Computed values

Formula  Space group  System  Method  Remark  Result  experiment
gallium(III) arsenide (GaAs)  -  indium substituting for gallium neighboring a hydrogen interstitial  r²SCAN  -  complex binding energy (In_Ga^× + H_i^• -> (In_Ga–H_i)^•, positive = bound) -0.03 eV; complex binding energy (In_Ga^× + H_i′ -> (In_Ga–H_i)′, positive = bound) 0.04 eV  -
AsSO5  P-1  -  r²SCAN  -  ΔE_hull 99 meV atom⁻¹; E_coh 3.98 eV/atom; mass density 3.63 g/cm³  -
CsYBeTe3  Cmcm  -  r²SCAN+rVV10  -  B_0 23 GPa  -
monoclinic P12SnZn16  No. 15  temperature: 300  Boltzmann equation in PET-MAD, on a structure that the potential relaxed and DFT didn't  -  κ_L along the highest-κ_L direction (BTE, MLIP, 300 K) 0.94 W/m-K; κ_L along the lowest-κ direction at 300 K (MLIP, BTE) 0.59 W/m-K; lattice thermal conductivity anisotropy ratio κ_max/κ_min at 300 K (BTE, machine-learned potential) 1.58; mean frequency-normalised phonon linewidth at 300 K from MLIP-based Boltzmann transport 5.28 %; relative coherence contribution to the lattice thermal conductivity at 300 K (BTE, machine-learned potential) 53.17 %; relative contribution of four-phonon processes to the scattering of heat-carrying modes at 300 K, from the Boltzmann transport equation with a machine-learned potential 19.1 %  -
tetragonal AgF11Pt2  No. 140  -  r²SCAN  -  absolute local spin moment on Ag including SOC 0.14 μB; absolute local spin moment on Pt including SOC 0.20 μB; total spin magnetic moment with spin-orbit coupling 1.23 μB per formula unit  -
orthorhombic CdCl5K2Li  No. 36  -  r²SCAN+rVV10  -  K-projected ⟨ω_ph⟩ 116 1/cm; Li-projected ⟨ω_ph⟩ 323 1/cm; Cd-projected ⟨ω_ph⟩ 97 1/cm; Cl-projected ⟨ω_ph⟩ 148 1/cm  -
orthorhombic CoNi14Pd  No. 38  neutral vacancy on the nickel sublattice (site 5 of 7), 48-atom cell, μ_i = μ_i(pure element)  PET-OMat-S (machine-learned potential)  -  formation enthalpy 1.3 eV  -
zinc(II) oxide (ZnO)  -  nitrogen substituting for oxygen neighboring sodium substituting for zinc  r²SCAN  N_O–Na_Zn(+4) may not be converged  metastable (+4/+3) thermodynamic transition level above the valence band edge -0.24 eV  -
tetragonal CrHf2In  No. 123  -  HSE06  -  B_0 126 GPa  -
cubic In2Mg6N  No. 225  -  PET-MAD-S 1.6 (machine-learned potential)  -  cell volume per atom 19 A^3/atom  -
orthorhombic ordered YGa1.5Al0.5  No. 69  -  r²SCAN  -  mean Bader basin volume V_Bader of Y 17.1 Å3; mean Bader basin volume V_Bader of Ga 25.9 Å3; mean Bader basin volume V_Bader of Al 14.9 Å3  -
tetragonal Cu5MgO8  No. 119  -  r²SCAN+U  -  shear modulus 65 GPa; Young's modulus (Y) 174 GPa  -
Li2AlO(BO3)  P21/c  at 300 K  r²SCAN  -  κ_ph 7.8 W/m-K; lattice thermal conductivity κ_pure of isotopically pure material 7.9 W/m-K; lattice thermal conductivity including grain-boundary scattering (100 nm grains) 5.0 W/m-K; phononic thermal diffusivity 3.1 mm²/s; isochoric heat capacity per unit volume 2.55 MJ/(m³ K); anharmonic phonon linewidth as a percentage of phonon frequency (weighted by heat capacity) 2.1  -
orthorhombic HfNi10Sc  No. 47  -  r²SCAN  -  J_s 0.27 T; spin polarisation at the Fermi level -46 %  -
monoclinic ordered Ba1.5Sr0.5ZnO3  No. 5  -  HSE06  -  calculated direct gap E_g,dir 2.263 eV  -
ZnVAs2O7  P21/c  -  HSE06  -  calculated E_g (direct) 3.64 eV  -
orthorhombic Ca3GaN3  No. 63  -  r²SCAN  -  square root of the per-axis mean-square displacement (MSD) of Ca at 0 K 0.048 Å; square root of the per-axis mean-square displacement (MSD) of Ga at 0 K 0.039 Å; square root of the per-axis mean-square displacement (MSD) of N at 0 K 0.060 Å  -
tetragonal AgNVZr2  No. 123  -  r²SCAN  -  reflectivity for light of wavelength 450 nm 52 %; reflectivity for light of wavelength 550 nm 55 %; reflectivity for light of wavelength 633 nm 51 %; reflectivity for light of wavelength 650 nm 51 %  -
hexagonal AsFeTi  No. 189  -  r²SCAN+DMFT at 600 K with a fixed double counting  -  magnetic-ion PDOS normalized to the total DOS at the poorer DMFT gap edge (0 when the gap is absent or determined by a wide band) 0.00 %  -
rhombohedral K3LiS8Zr3  No. 166  -  r²SCAN  -  absolute value of the nuclear quadrupole coupling constant of lithium 0.010 MHz; highest nuclear quadrupole resonance frequency of lithium 0.005 MHz; electric field gradient V_zz at Zr 7.61 ×10²¹ V/m²; η_Q(Zr) 0.05; absolute value of the nuclear quadrupole coupling constant of zirconium 32.4 MHz; highest nuclear quadrupole resonance frequency of zirconium 9.71 MHz  -
monoclinic AgKO3SZn3  No. 8  -  PBEsol  -  B_0 53 GPa  -
monoclinic NiO6ScSr3  No. 15  (001) surface plane, top layer a half layer of Ni, then O, from the bulk band edges  r²SCAN+U  -  surface electron affinity χ 4.0 eV  -
triclinic MnO6Sc2V  No. 1  -  r²SCAN+U  -  shear modulus 73.7 GPa; Young's modulus (Y) 194 GPa; Poisson coefficient 0.31; mass density 4.35 g/cm³; bulk modulus (K) 169 GPa; universal anisotropy factor A_U 0.21  -
cubic magnesium sulphide (MgS)  No. 216  -  r²SCAN+rVV10  -  cell volume per atom 22 A^3/atom  MgS (Fm-3m): volume = 17.61 Å³/atom (diffraction)
tetragonal As5Ba8Br  No. 82  -  r²SCAN+rVV10  -  average partial charge on barium by Bader partitioning 1.27 e; average partial charge on arsenic by Bader partitioning -1.86 e; average partial charge on bromine by Bader partitioning -0.87 e  -
tetragonal BeOsSn  No. 107  -  PBEsol  without LO-TO splitting  highest optical phonon frequency at Γ 446 1/cm  -
tetragonal Hf2PdPt3  No. 99  -  r²SCAN  -  closest Hf–Pt contact distance 2.77 Å; closest Pd–Pt contact distance 2.78 Å; nearest-neighbour Pt–Pt distance 2.80 Å  -
orthorhombic AgBr2ClLi2  No. 36  -  r²SCAN+rVV10  -  electric field gradient V_zz at Li -0.031 ×10²¹ V/m²; η_Q(Li) 0.17; absolute value of the nuclear quadrupole coupling constant of lithium 0.030 MHz; highest nuclear quadrupole resonance frequency of lithium 0.015 MHz; electric field gradient V_zz at Ag -0.61 ×10²¹ V/m²; η_Q(Ag) 0.90  -
Sr3B2Se6  C2/c  -  r²SCAN+rVV10  -  B 2p PDOS per atom integrated over occupied states 2.3; Se 4p PDOS per atom integrated over occupied states 4.8; mean energy of the filled selenium 4p states measured from the valence band edge -2.28 eV  -
monoclinic Li2N4PuSr2  No. 12  -  r²SCAN  -  density of states effective mass for electrons 6.3 m0; effective density of states in the conduction band at 300 K 4e+20 cm^-3; CB1–CB2 separation within the CBM spin channel 0.32 eV; hole mass 1.2 m0; hole density-of-states effective mass 7.1 m0; effective density of states in the valence band at 300 K 4.8e+20 cm^-3  -
orthorhombic rubidium metatitanate (Rb2TiO3)  No. 63  -  r²SCAN  -  ΔE_f -2.6 eV/atom  -
hexagonal B11BeZr6  No. 189  -  r²SCAN  -  B_0 232 GPa  -